formula	space group	case	functional	result	experiment
Ti$_4$O	No. 47	-	r2SCAN	a 4.455 Å; lattice parameter b 5.782 Å; cell length c 8.222 Å	-
InAl5SbAs5	P3m1	-	HSE06	a 4.112 Å; cell length c 20.30 Å; volumetric mass density 4.169 g/cm3; average distance from each atom to its closest neighbor 2.486 Å; shortest bond length from Al to its first coordination sphere 2.455 Å; first-shell Al bond distance (max.) 2.587 Å	-
La$_3$Ga$_5$SnO$_{14}$	No. 150	-1% (0001) biaxial strain	HSE06	a 8.198 Å; cell length c 5.202 Å; volumetric mass density 6.077 g/cm3; average distance from each atom to its closest neighbor 1.922 Å; shortest bond length from Ga to its first coordination sphere 1.805 Å; first-shell Ga bond distance (max.) 1.864 Å	unstrained La3Ga5SnO14 (P321): a = 8.251, c = 5.146 Å (structure refinement)
Mg3Zn5S7Se	P3m1	-	r2SCAN	a 3.902 Å; cell length c 25.54 Å	-
MoAl5	R-3c	Bi substituting for Mo, 1 in 8	r2SCAN	a 4.946 Å; cell length c 26.58 Å; doped-site bond distance d$_{avg}$, averaged over the 12 nearest neighbours 2.962 Å; relative change in volume per atom 3.247 %	-
C14 HfMn$_2$	-	-	r²SCAN+rVV10	a 5.125 Å; cell length c 8.215 Å	a = 4.995, c = 8.213 Å (diffraction)
Rh$_5$Cu	No. 123	-	r2SCAN	a 2.689 Å; cell length c 11.12 Å; volumetric mass density 11.94 g/cm3; average distance from each atom to its closest neighbor 2.642 Å; shortest bond length from Cu to its first coordination sphere 2.616 Å; first-shell Cu bond distance (max.) 2.689 Å	-
AlGaSe$_5$	No. 82	-	r2SCAN	a 7.421 Å; cell length c 6.425 Å; volumetric mass density 4.613 g/cm3; average distance from each atom to its closest neighbor 2.458 Å; shortest bond length from Al to its first coordination sphere 2.420 Å; first-shell Al bond distance (max.) 2.420 Å	-